r2SCAN+U gives YMg7Ni16O32 (I-42m, #121) an average volume per atom of 10.2 A^3/atom.
GGA-PBEsol predicts that Zn3FeS4 (I-42m, #121) has an average volume per atom of 19.0 A^3/atom.
r2SCAN+rVV10 predicts that Ba2HBr2F (P-4m2, #115) has an average volume per atom of 24.8 A^3/atom.
r2SCAN+rVV10 predicts that BaSrGaGeN (P2_1/m, #11) has an average volume per atom of 24.8 A^3/atom.
r2SCAN+U+rVV10 predicts that In2VCl2F2 (C2/m, #12) has an average volume per atom of 21.2 A^3/atom.
r²SCAN gives Sc3MgRh4 (Im-3m, #229) an average volume per atom of 16.0 A^3/atom.
DFT-LDA predicts that MgHgS2 (R-3m) (+1% biaxial strain in the (0001) plane) has an average volume per atom of 23.3 A^3/atom.
Measurements on Ca5Rh19P12 (P-62m) find a volume of 14.81 Å³/atom (diffraction). r²SCAN gives Ca5Rh19P12 (P-62m, #189) an average volume per atom of 14.9 A^3/atom.